1. B2 NiAl (space group Pm-3m), Sc substituting for Ni, 1 in 16: DFT (r2SCAN) density of states within about 0.4 eV of the Fermi level 0.477 states/eV per atom
2. orthorhombic MgB7 (magnesium boride) (space group Imma, orthorhombic): hybrid DFT (HSE06) calculated band gap 2.17 eV [experimental value: band gap 1.9 eV (single crystal, UV-vis spectroscopy)]
3. trigonal Sr3RhTi2O9 (strontium rhodium titanium oxide) (space group P-3m1, trigonal): hybrid DFT (HSE06) calculated least direct gap 1.39 eV
4. triclinic Zn2FeWO6 (zinc iron tungsten oxide) (space group P1, triclinic): r²SCAN+U mean electron mass 1.80 electron masses